First-principles data

When ZnIn$_4$N$_4$S in R3m, #160 is calculated with DFT (PBEsol), the atomic volume is 16 Å³ per atom.
When BaAu$_2$Ge$_2$ in P4/nmm, #129 is calculated with DFT (r2SCAN), the atomic volume is 23 Å³ per atom.
We ran DFT (r2SCAN) on Cu$_3$AlGeS$_5$ in P1, #1 and found that its atomic volume is 18 Å³ per atom.
When PbNiO3 in P63/mmc is calculated with r2SCAN+U, the atomic volume is 12 Å³ per atom.
When NiS in Fm-3m is calculated with SCAN+rVV10, the atomic volume is 13 Å³ per atom. Experimentally, NiS (R3m) has a volume of 14.02 Å³/atom (diffraction).
We ran DFT (PBEsol) on Rb$_2$AgTlF$_6$ in Fm$\bar{3}$m, #225 and found that its atomic volume is 18 Å³ per atom.
When Pt$_5$Al in C2/m, #12 is calculated with DFT (PBEsol), the atomic volume is 15 Å³ per atom.
When Nb$_7$Au in P4/mmm, #123 (external pressure of 8 GPa) is calculated with DFT (r2SCAN), the atomic volume is 17 Å³ per atom.